First-principles data

## gallium aluminum phosphide GaAlP₂ [P4̄m2]
DFT-PBEsol results
lowest zone-center optical phonon frequency (negative if imaginary): 116.8 cm-1
mean phonon thermal conductivity κph at a temperature of 300 K: 46.91 W/(m K)
κph(300 K) perpendicular to the c axis: 50.17 W/(m K)
c-axis κ_lat at 300 K: 40.38 W/(m K)
orientation-averaged phonon thermal conductivity at 300 K for isotopically pure material: 47.99 W/(m K)

## CoAgAl3 [P3m1]
PET-OMat-S (machine-learned potential) results
lowest zone-center optical phonon frequency (negative if imaginary): 133.7 cm-1

## CuInS2 [R-3m]
DFT-PBE results
lowest zone-center optical phonon frequency (negative if imaginary): 73.69 cm-1

## magnesium manganese telluride MgMnTe₂ [R3m]
PET-OMat-S (machine-learned potential) results
remark: not the ground state
lowest zone-center optical phonon frequency (negative if imaginary): 36.16 cm-1

## tin oxide SnO₂ [P3₁21]
DFT-PBEsol results
lowest zone-center optical phonon frequency (negative if imaginary): 96.18 cm-1

## B2 CoAl, +2.25% uniaxial deformation along [110], cell otherwise fixed
SevenNet-l3i5 (machine-learned potential) results
lowest zone-center optical phonon frequency (negative if imaginary): 267.7 cm-1

## In₂PAs [P4̄m2]
PET-OMAD-S (machine-learned potential) results
lowest zone-center optical phonon frequency (negative if imaginary): 58.50 cm-1

## gallium aluminum nitride GaAlN₂ [R3m]
DFT-PBEsol results
lowest zone-center optical phonon frequency (negative if imaginary): 111.9 cm-1
mean phonon thermal conductivity κph at a temperature of 300 K: 110.8 W/(m K)
κph(300 K) perpendicular to the c axis: 136.9 W/(m K)
orientation-averaged phonon thermal conductivity at 300 K for isotopically pure material: 120.7 W/(m K)

## TiWMoNi [F-43m]
DFT (LDA) results
lowest zone-center optical phonon frequency (negative if imaginary): 144.2 cm-1

## titanium sulfide TiS [P6₃/mmc], -1.5% uniaxial deformation along [112̄0]
SevenNet-0 (machine-learned potential) results
lowest zone-center optical phonon frequency (negative if imaginary): 179.1 cm-1

## TaTiCo6 [P-6m2]
DFT-r2SCAN results
lowest zone-center optical phonon frequency (negative if imaginary): 126.4 cm-1

## La-Zr-Co-Au compound LaZrCoAu [Amm2]
PET-OMat-S (machine-learned potential) results
lowest zone-center optical phonon frequency (negative if imaginary): 34.87 cm-1

## Cu-Al compound CuAl₅ [P2/m]
DFT-PBEsol results
lowest zone-center optical phonon frequency (negative if imaginary): 70.41 cm-1

## Ta-W compound TaW₃ [Pm3̄m], lattice fixed to that of TaCo₃
PET-OMAD-S (machine-learned potential) results
lowest zone-center optical phonon frequency (negative if imaginary): 222.2 cm-1

## cubic Laves phase CaRh₂, pressurized to 2.5 GPa
PET-OMat-S (machine-learned potential) results
lowest zone-center optical phonon frequency (negative if imaginary): 79.63 cm-1

## Ag-Cu-Al compound Ag₂CuAl [I4̄m2]
DFT-PBEsol results
lowest zone-center optical phonon frequency (negative if imaginary): 106.0 cm-1

## niobium tantalum carbide NbTaC₂ [P4/nmm]
DFT-PBEsol results
lowest zone-center optical phonon frequency (negative if imaginary): 125.7 cm-1
phonon-limited basal-plane resistivity at 300 K: 16.95 μΩ cm
300 K lattice-scattering resistivity along c: 19.64 μΩ cm
λe-ph: 0.814
300 K electron mean free path: 4.234 nm

## AlIn₂P₂As [I4̄m2]
PET-OMAD-S (machine-learned potential) results
lowest zone-center optical phonon frequency (negative if imaginary): 53.27 cm-1

## niobium phosphide NbP [P6̄m2]
optB88-vdW results
lowest zone-center optical phonon frequency (negative if imaginary): 310.5 cm-1

## In-Cu-Sn compound InCu₂Sn [P6̄m2]
DFT-r2SCAN results
lowest zone-center optical phonon frequency (negative if imaginary): 113.1 cm-1

## fluorite-type LaH2 [Fm-3m], +1% biaxial strain in the (001) plane, other dimensions held
PET-MAD-S 1.6 (machine-learned potential) results
lowest zone-center optical phonon frequency (negative if imaginary): 769.1 cm-1

## AlB₂N₂P [P3m1]
MACE-MPA-0 (machine-learned potential) results
lowest zone-center optical phonon frequency (negative if imaginary): 161.4 cm-1

## palladium telluride PdTe₂ [P3̄m1]
DFT-PBEsol results
lowest zone-center optical phonon frequency (negative if imaginary): 76.13 cm-1
phonon-limited basal-plane resistivity at 300 K: 16.68 μΩ cm
300 K lattice-scattering resistivity along c: 20.40 μΩ cm
λe-ph: 0.534
300 K electron mean free path: 8.141 nm
measured: resistivity = 44 μΩ cm (layered transition metal dichalcogenide, single crystal, in the basal plane, 295 K, four-point resistivity), resistivity = 23 μΩ cm (single crystal, 295 K, electrical transport), electron–phonon coupling constant = 0.59 (polycrystal, by McMillan's formula, McMillan formula with mu* = 0.13)

## rhombohedral LaAlO3 [R-3c], at 4 GPa
DFT-PBEsol results
lowest zone-center optical phonon frequency (negative if imaginary): 28.93 cm-1
mean phonon thermal conductivity κph at a temperature of 300 K: 8.784 W/(m K)
κph(300 K) perpendicular to the c axis: 8.092 W/(m K)
c-axis κ_lat at 300 K: 10.17 W/(m K)
orientation-averaged phonon thermal conductivity at 300 K for isotopically pure material: 8.793 W/(m K)
measured: LaAlO3 (R-3c) at ambient pressure: thermal conductivity = 0.32 W/(cm K) (single crystal, substrate at superconducting YBCO bolometer operating temperature), thermal conductivity = 11.5 W/(m K) (295 K, dc heated bar)